| compound | space group | system | theory | remark | result | expt. |
|---|---|---|---|---|---|---|
| NaClO$_{3}$ | P2$_{1}$3 | - | HSE06+D3 | - | calculated direct band gap 7.67 eV | - |
| langasite-type Ba$_{3}$Ga$_{2}$Ge$_{4}$O$_{14}$ | - | - | DFT (r2SCAN) | - | Ga quadrupolar coupling constant C$_{Q}$ (absolute value) 29.6 MHz; maximum gallium nuclear quadrupole resonance (NQR) frequency 14.8 MHz | - |
| PbMnIn$_{2}$Br$_{6}$ | P2$_{1}$/c | - | r2SCAN+U+rVV10 | - | Pb 6s orbital occupancy per atom 2.0; normalized first moment of the occupied Pb 6s projected density of states about the VBM -7.24 eV; Pb 6p orbital occupancy per atom 1.4; Mn 3d orbital occupancy per atom 5.2; normalized first moment of the occupied Mn 3d projected density of states about the VBM -3.95 eV; In 5s orbital occupancy per atom 2.0 | - |
| rock-salt PbSe | Fm$\bar{3}$m | (110) plane strained biaxially by +1% | vdW-DF-cx | - | mean atomic volume 29.8 A^3/atom | unstrained PbSe (Fm-3m): volume = 28.45 Å³/atom (120 K, diffraction) |
| Mn8Si2B3 | Pmmn | - | DFT (r2SCAN) | metallic, and in good metals electrons carry most of the heat | Pugh's ductility index (B/G) 1.34; longitudinal sound velocity v$_{L}$ 7.01 km/s; transverse speed of sound 4.29 km/s; mean sound speed 4.74 km/s; θ$_{Debye}$ 637 K; minimum phonon thermal conductivity 1.8 W m⁻¹ K⁻¹ | - |
| ScNbO4 | C2/m | +2.4% biaxial strain in the (001) plane, other dimensions held | DFT (r2SCAN) | - | softest optical mode frequency at q = 0 (negative if unstable) -32.37 cm⁻¹ | - |
| DyBi$_{2}$O$_{4}$Br | P4/mmm | calculated at 300 K | DFT (r2SCAN) | - | intragrain lattice thermal conductivity along a for a grain size of 100 nm 6.9 W m⁻¹ K⁻¹; grain-interior phonon thermal conductivity parallel to b at 100 nm grain size 6.9 W m⁻¹ K⁻¹; κ$_{L}$ ∥ c (within one 100 nm grain) 0.84 W m⁻¹ K⁻¹ | - |
| Y$_{3}$ONS$_{2}$ | C2/m | CB electrons | HSE06 + spin-orbit coupling | - | Seebeck coefficient at 300 K and a carrier concentration of 1e+18 cm⁻³ -559 μV K⁻¹; Seebeck coefficient at 300 K and a carrier concentration of 1e+19 cm⁻³ -362 μV K⁻¹; Seebeck coefficient at 300 K and a carrier concentration of 1e+20 cm⁻³ -177 μV K⁻¹; Seebeck coefficient at 300 K and a carrier concentration of 1e+21 cm⁻³ -30 μV K⁻¹ | - |